Calculated properties

Cu2ZrTeSeS (C2/m), electrons
functional: HSE06 + spin-orbit coupling
thermoelectric power (TEP) at 900 K with doping of 1e+18 per cubic centimetre: 1 μV K⁻¹
thermoelectric power (TEP) at 900 K with doping of 1e+19 per cubic centimetre: -400 μV K⁻¹
thermoelectric power (TEP) at 900 K with doping of 1e+20 per cubic centimetre: -237 μV K⁻¹
thermoelectric power (TEP) at 900 K with doping of 1e+21 per cubic centimetre: -74 μV K⁻¹

cubic Ca2PdAu (#225)
functional: LDA
mean density of states in a window of roughly ±0.2 eV centred on E_F: 0.466 states/eV per atom
Fermi-surface average of v_F: 6.932 10⁵ m/s

Al50N50 glass, interstitial potassium atom (K_i)
functional: HSE
remark: this method failed its lab check in oxides; a learned potential made the glass; the carrier often lies away from the defect
standard deviation over sites of the +1/0 transition level above the valence band edge: 0.32 eV

Ag2AuGeSe4 (I-4)
functional: r2SCAN+rVV10
ħω_p: 2.58 eV
rms electron group velocity at E_F: 2.81 ×10⁵ m/s
interconnect figure of merit ρλ: 23.5 ×10⁻¹⁶ Ω m²
lowest plasma frequency ω_p: 2.46 eV
largest intraband plasma frequency: 2.63 eV
best-axis ρλ: 21.1 ×10⁻¹⁶ Ω m²

tetragonal CsCd4P3 (#123), at 300 K
functional: r2SCAN+rVV10
κ-weighted median phonon group velocity for transport along the least conductive direction: 1.1 km/s
median τ_ph (heat carriers, lowest-κ direction): 17 ps

orthorhombic InPO4 (#62), electron carriers
functional: r2SCAN + spin-orbit coupling
(S²σ/τ)_max at room temperature: 2.7 ×10¹⁰ W/(m K² s)
(S²σ/τ)_max at T = 600 K: 7.4 ×10¹⁰ W/(m K² s)
(S²σ/τ)_max at T = 900 K: 13 ×10¹⁰ W/(m K² s)

tetragonal CsV2CTe2 (#123), double counting: fixed, bands: pbesol, kelvin: 600
functional: PBEsol+DMFT at 600 K with a fixed double counting, paramagnetic
DMFT gap in the paramagnetic phase: 0.0 eV
DMFT mass enhancement 1/Z: 2.92
γ_DMFT per f.u.: 31.2 mJ/(mol K²)
largest long-lived local moment along one axis in paramagnetic DMFT: 1.22 μB
largest instantaneous local magnetic moment along one axis from DMFT: 2.10 μB

orthorhombic PdS2
functional: MACE-MPA-0 (a learned potential that was trained on PBE), at its own relaxed structure and not DFT's
formation enthalpy: -0.3 eV/atom
measured: formation enthalpy = -78 kJ/mol (at 298 K)

rhombohedral LaAgO2 (#166), p-type conduction
functional: r2SCAN + spin-orbit coupling
thermoelectric power (TEP) at 900 K with doping of 1e+18 per cubic centimetre: 911 μV K⁻¹
thermoelectric power (TEP) at 900 K with doping of 1e+19 per cubic centimetre: 713 μV K⁻¹
thermoelectric power (TEP) at 900 K with doping of 1e+20 per cubic centimetre: 515 μV K⁻¹
thermoelectric power (TEP) at 900 K with doping of 1e+21 per cubic centimetre: 319 μV K⁻¹

I-43d Sc4C3(110) on Cc Cu2GeS3(010)
functional: r2SCAN+rVV10 with HSE06 band edges
valence band discontinuity ΔE_v (positive if higher in Sc4C3): 0.43 eV
conduction band discontinuity ΔE_c (positive if higher in Sc4C3): 0.17 eV

cristobalite-type BAsO4
functional: r2SCAN+rVV10
formation enthalpy: -1.9 eV/atom

tetragonal La2Pd2O5 (#84), interstitial hydrogen atom (H_i)
functional: HSE
(1+/0) defect level above the top of the valence band: 2.35 eV
(1+/0) defect level below the bottom of the conduction band: 0.52 eV
(0/1-) defect level above the top of the valence band: 2.42 eV
(0/1-) defect level below the bottom of the conduction band: 0.46 eV

monoclinic Ba(BF4)2 (#12), electron carriers
functional: r2SCAN + spin-orbit coupling
thermoelectric power (TEP) at 900 K with doping of 1e+18 per cubic centimetre: -666 μV K⁻¹
thermoelectric power (TEP) at 900 K with doping of 1e+19 per cubic centimetre: -469 μV K⁻¹
thermoelectric power (TEP) at 900 K with doping of 1e+20 per cubic centimetre: -277 μV K⁻¹
thermoelectric power (TEP) at 900 K with doping of 1e+21 per cubic centimetre: -120 μV K⁻¹

cubic BaRaZrSnO6 (#216)
functional: HSE06+BSE
n at 589 nm including e–h interaction: 2.173

rhombohedral VS2 (#166)
functional: MS0
remark: not the ground state; doubtful
mean density of states in a window of roughly ±0.2 eV centred on E_F: 0.705 states/eV per atom
Fermi-surface average of v_F: 3.167 10⁵ m/s

tetragonal MgHfN2 (#141)
functional: r²SCAN
isochoric specific heat capacity (298 K): 0.327 J g⁻¹ K⁻¹

cubic K2YRuO6 (#225)
functional: PET-OMAD-S (machine-learned potential)
remark: without LO-TO splitting
highest optical phonon frequency at Γ: 807 cm-1

I4_1/a SrMoO4(001)/I4_1/a CaMoO4(001) stack
functional: r2SCAN+rVV10 with HSE06 band edges
valence band discontinuity ΔE_v (positive if higher in SrMoO4): -0.181 eV
conduction band discontinuity ΔE_c (positive if higher in SrMoO4): 0.181 eV

monoclinic Ta2Ni7 (#12)
functional: r²SCAN
lightness in the CIE L*a*b* color space: 81
CIELAB a*: 4
CIE 1976 b* coordinate: -1
C*_ab: 4

rhombohedral YScAl2N4 (#160), -1.6% biaxial strain in the (10-10) plane
functional: r²SCAN
strain energy per atom: 8.180 meV per atom
avg. in-plane stress (+ = tension): -7.662 GPa

cubic Na3SbS4 (#217), p-type conduction
functional: HSE06 + spin-orbit coupling
thermoelectric power (TEP) at 600 K with doping of 1e+18 per cubic centimetre: 714 μV K⁻¹
thermoelectric power (TEP) at 600 K with doping of 1e+19 per cubic centimetre: 516 μV K⁻¹
thermoelectric power (TEP) at 600 K with doping of 1e+20 per cubic centimetre: 321 μV K⁻¹
thermoelectric power (TEP) at 600 K with doping of 1e+21 per cubic centimetre: 144 μV K⁻¹

Zn2HgAsI3 (Pm)
functional: GGA-PBEsol
wavenumber of the lowest-lying optical phonon at the Brillouin zone centre (negative if imaginary): 22.57 cm-1

SbS2 (C2/m), started as C2
functional: r2SCAN+D3(BJ)
minimum nearest-neighbour distance for Sb: 2.464 Å

orthorhombic NbF5 (#26)
functional: r2SCAN+rVV10
average net Bader charge per Nb atom: 3.14 e
average net Bader charge per F atom: -0.63 e